B1 LaP by PET-OMAD-S (machine-learned potential) -> mean linear thermal expansion coefficient at 300 K 17.09 10⁻⁶/K, mean Grüneisen parameter at 300 K 2.348, heat capacity at constant pressure at 300 K 49.64 J/(mol K), entropy at 298.15 K 75.88 J/(mol K); vs measured: heat capacity 44.36 J/(mol K) (single crystal, 300 K, relaxation calorimetry)
rock-salt NaF [Fm-3m] by DFT (PBEsol) -> mean linear thermal expansion coefficient at 300 K 32.21 10⁻⁶/K, mean Grüneisen parameter at 300 K 1.573, heat capacity at constant pressure at 300 K 47.32 J/(mol K), entropy at 298.15 K 51.74 J/(mol K); vs measured: linear thermal expansion coefficient 36 10⁻⁶/K (NaCl type), Grüneisen parameter 1.57 (expansion), heat capacity 46.8 J/(mol K) (298 K), standard entropy 52 J/(mol K)
CdZn2SSe2 [I-4m2] by PET-OMAD-S (machine-learned potential) -> lowest optical phonon at the zone centre (negative if imaginary) 48.48 cm⁻¹, mean linear thermal expansion coefficient at 300 K 6.117 10⁻⁶/K, mean Grüneisen parameter at 300 K 0.674, heat capacity at constant pressure at 300 K 141.48 J/(mol K), entropy at 298.15 K 218.16 J/(mol K)
tetragonal ordered W₀.₅Mo₀.₅ [P4/nmm] by DFT (PBEsol) -> entropy at 298.15 K 30.76 J/(mol K)
rhombohedral ThLaP₂ [R3̄m] by r²SCAN, quasi-harmonic to first order, at constant pressure, with the electrons' part, if any -> heat capacity at constant pressure at 300 K by r2SCAN 95.2 J/(mol K)
AlB2-type MgB₂ [P6/mmm] by DFT (PBEsol) -> mean linear thermal expansion coefficient at 300 K 8.085 10⁻⁶/K, mean Grüneisen parameter at 300 K 1.258, heat capacity at constant pressure at 300 K 49.20 J/(mol K), entropy at 298.15 K 33.87 J/(mol K); vs measured: linear thermal expansion coefficient 8.3 10⁻⁶/K (298 K, approximate value), heat capacity 48 J/(mol K) (300 K), standard entropy 8.6 cal/(mol K) (298 K)
B19 PtMo by DFT (PBEsol) -> lowest optical phonon at the zone centre (negative if imaginary) 97.24 cm⁻¹, mean linear thermal expansion coefficient at 300 K 6.524 10⁻⁶/K, mean Grüneisen parameter at 300 K 2.235, heat capacity at constant pressure at 300 K 48.74 J/(mol K), entropy at 298.15 K 65.28 J/(mol K)
HgTe [F-43m] by PBEsol, harmonic -> vibrational entropy at 298 K by PBEsol 106.8 J/(mol K), lowest phonon among the waves that double the cell (negative if imaginary) by PBEsol 19 cm⁻¹, highest phonon at Γ without the LO shift by PBEsol 109 cm⁻¹, mean phonon frequency by PBEsol 84 cm⁻¹, zero-point energy by PBEsol 15.7 meV per atom, ratio of the lowest phonon gap's upper edge to its lower (1 if there is no gap) by PBEsol 1.21; vs measured: standard entropy 111.5 J/(mol K) (sphalerite, 298 K); HgTe (zinc blende, F-43m): highest zone-centre phonon 116 cm⁻¹ (film, 1.5 K, resonant Raman scattering)